formula	symmetry	case	functional	remark	calculated band gap [eV]	measured
CaAl₄Si₂O₁₁	Cc	-	hybrid DFT (HSE06)	-	7.36	-
kesterite Cu₂ZnGeS₄	-	-	HISS	-	2.73	band gap 1.85 eV (kesterite, direct)
TiCl2F	Immm	-	hybrid DFT (HSE06)	-	2.64	-
EuMoCoP2	I-4m2	on the lattice of EuFeCoP2	LDA+U	-	0.00	-
Cs₂KRbTe₆	Cm	-	hybrid DFT (HSE06)	-	1.31	-
Cs₂K₂OCl₂	I4/mmm	-	hybrid DFT (HSE06)	-	2.53	-
RbPb2Br5	I4/mcm	on the r2SCAN+rVV10 structure	hybrid DFT (HSE06)	-	3.84	optical gap 3.36 eV (tetragonal (NH4)Pb2Br5 type, powder, 300 K, diffuse reflectance UV-Vis)
AgTaCl6	R-3	-	hybrid DFT (HSE06)	-	3.35	-
TiSn₂S₃Se₃	R3	+2% uniaxial strain parallel to [112̄0]	HSE06+D3	-	0.70	-
CuNb₂O₆	P1̄	(100) slab, film thickness 7.3 Å	hybrid DFT (HSE06)	not the ground state	3.20	bulk CuNb2O6 (phase not stated): band gap 1.9 eV
Zr₂PdSi₂	Immm	-	DFT (LDA)	-	0.00	-
AgInSeS	I-42d	random alloy	hybrid DFT (HSE06)	-	1.20	-
Y2Pt10In3Ga	Amm2	-	DFT (PBEsol)	-	0.00	-
Ba3In2O6	I4/mmm	-1% uniaxial strain along [110]	hybrid DFT (HSE06)	-	2.12	unstrained Ba3In2O6 (tetragonal, I4/mmm): band gap 2.8 eV (powder)
Zr₂PtS₄Se₂	P3m1	-	r2SCAN+D3(BJ)	-	0.53	-
MgSe	I4̄3d	-	hybrid DFT (HSE06)	-	2.98	MgSe (zinc blende, F-43m): band gap 4.05 eV (300 K)
MgGaAlSeSTe₂	P1	+0.5% (010) biaxial strain	r2SCAN+D4	-	2.26	-
Ca₃CoNb₂O₉	P3̄m1	-	AM05	-	0.00	-
Mo₂Ag₂Cu	I4mm	-	HISS	-	0.00	-
Na₂Pu₂O₇	C2/m	-	DFT (r2SCAN)	-	0.37	-
TiCuB	P3̄m1	-	DFT (LDA)	-	0.00	-
Eu₃Al₂P₄	C2/c	-	hybrid DFT (HSE06)	-	0.88	-
Mg₅ScS₆	C2/m	-	hybrid DFT (HSE06)	-	0.74	-
NaIn₂GaI₄	P2/m	+1.5% uniaxial strain parallel to [001]	hybrid DFT (HSE06)	-	1.84	-